Task: estimate the r²SCAN result for an Al$_3$AuCa$_3$Si$_2$(10$\bar{1}$1) slab [P$\bar{6}$2m] (outermost layer Al, subsurface Ca and, on the other side, outermost layer Ca, subsurface Al).
Answer: averaged surface energy E$_{surf}$ 1.20 J m-2 and mean direction-averaged surface stress (tensile positive) 0.8 N/m

Q: What does r²SCAN+rVV10, corrected for spin-orbit coupling give for demicheleite-(I) (BiSI)?
A: The theoretical E$_g$ (direct) is 1.35 eV.
As measured, it has a smallest direct gap of 1.63 eV (room-temperature photoluminescence peak).

Task: estimate the r²SCAN result for Al$_8$Ga$_3$Sr$_3$ [Immm].
Answer: nearest-neighbour bond length d(Ga–Al) 2.64 Å, nearest-neighbour spacing d(Al–Al) 2.71 Å, nearest-neighbour bond length d(Sr–Ga) 3.25 Å and nearest-neighbour bond length d(Sr–Al) 3.32 Å

Task: estimate the MACE-MPA-0 (machine-learned potential) result for SrAgBi [I41md] (at 4 GPa).
Answer: V/N 29.2 A^3/atom
In experiments on SrAgBi (P63/mmc) at ambient pressure, the volume is 29.10 Å³/atom (diffraction).